Calculated properties

We ran HISS on Gd2SCl4 (001) in C2/c, monoclinic (10.3 Å thick) and found that its maximum spin magnetic moment on a single atom is 7.003 μ_B. When SrFeO6I (11-20) in P312, trigonal (10.4 Å thick) is calculated with HSE (remark: not the ground state; doubtful: two programs disagree under PBEsol), the maximum spin magnetic moment on a single atom is 3.171 μ_B. When hexagonal Gd2O3 (-3.6% equibiaxial strain in (10-10), other strain components zero) is calculated with TASK, the maximum spin magnetic moment on a single atom is 6.739 μ_B. We ran r²SCAN on PdFe2Te4 in C2/m, monoclinic (parallel spin configuration) and found that its maximum spin magnetic moment on a single atom is 2.784 μ_B. When zircon-type DyAsO4 is calculated with HSE, the maximum spin magnetic moment on a single atom is 4.940 μ_B. We ran r²SCAN on a chromium substitutional on copper (Cr_Cu) in kapellasite (H6Cu3ZnO6Cl2) (site fraction 1/6) (remark: doubtful) and found that its maximum spin magnetic moment on a single atom is 2.586 μ_B. We ran DSH on Cs2MoF5 in P4/mmm, tetragonal (remark: not the ground state) and found that its maximum spin magnetic moment on a single atom is 2.663 μ_B. We ran r2SCAN+rVV10 on a neutral H vacancy (1-fold site) in Rb3MnH5 in I4/mcm (36-atom cell) (remark: not the ground state) and found that its maximum spin magnetic moment on a single atom is 3.729 μ_B. When BaSrCo4O8 in P-3, trigonal (ε_[0001] = -3%, uniaxial) is calculated with GGA-PBEsol, the maximum spin magnetic moment on a single atom is 2.042 μ_B, the strain energy per atom is 4.069 meV/atom and the uniaxial stress (tension positive) is -2.992 GPa. We ran r²SCAN on CsFeGaF6 in P312, trigonal and found that its maximum spin magnetic moment on a single atom is 3.606 μ_B. When LaFeO3 (11-20) in R-3c, rhombohedral (10.9 Å thick) is calculated with HISS, the maximum spin magnetic moment on a single atom is 4.037 μ_B. When Mg2MnBr6 in R-3, rhombohedral is calculated with HSE, the maximum spin magnetic moment on a single atom is 4.559 μ_B. When VGaF6 in R-3, rhombohedral (+2.25% equibiaxial strain in (0001), other strain components zero) is calculated with LDA+U, the maximum spin magnetic moment on a single atom is 1.845 μ_B. When OsHBr6 in C2/m, monoclinic (under 2 GPa) is calculated with TPSSh, the maximum spin magnetic moment on a single atom is 1.782 μ_B. In the lab, MnO2 (P42/mnm) shows an ordered moment of 2.34 μB (rutile, for Mn, neutron scattering). When beta-MnO2 in P42/mnm is calculated with r²SCAN, the maximum spin magnetic moment on a single atom is 2.376 μ_B. We ran HSE on KUCuS3 in Cmcm and found that its maximum spin magnetic moment on a single atom is 1.872 μ_B. When a neutral indium vacancy defect (Vac_In) in a sheet of InNbO3 (periodic cell with 30 atoms) is calculated with HISS (remark: doubtful: differences from other cells or methods may come from unequal k-meshes, smearings or other settings), the maximum spin magnetic moment on a single atom is 0.183 μ_B. When VOCl (Pmmn) is measured, the ordered moment is 1.48 μB (orthorhombic, for V, 4 K). When VOCl in Pmmn, orthorhombic is calculated with HSE06+D3(BJ), the maximum spin magnetic moment on a single atom is 1.649 μ_B. When Ba2FeTaO6 in Fm-3m, cubic is calculated with LAK (remark: not the ground state), the maximum spin magnetic moment on a single atom is 4.170 μ_B. We ran DFT-LDA on FeTeBr in R3m, rhombohedral (remark: not the ground state) and found that its maximum spin magnetic moment on a single atom is 2.358 μ_B. When NpOSe in P4/nmm, tetragonal (ε_[100] = +2.4%, uniaxial) is calculated with HSE (remark: doubtful: the cells may be in different spin or electronic states, so their differences needn't come from the stated change), the maximum spin magnetic moment on a single atom is 3.100 μ_B. As measured, LiLa2RuO6 (P21/c) has an ordered moment of 2.2 μB (for Ru, give or take 0.2, by neutron diffraction). We ran GGA-PBEsol on LiLa2RuO6 in P21/c (remark: not the ground state) and found that its maximum spin magnetic moment on a single atom is 1.592 μ_B. When the (001) surface of MoGe2O6 in C2/c (5.3 Å film) is calculated with GGA-PBEsol, the maximum spin magnetic moment on a single atom is 0.000 μ_B. We ran TASK on an iodine substitutional on tellurium (I_Te) in FrRb3Te2 in P-4m2, tetragonal (site fraction 1/8) and found that its maximum spin magnetic moment on a single atom is 0.016 μ_B.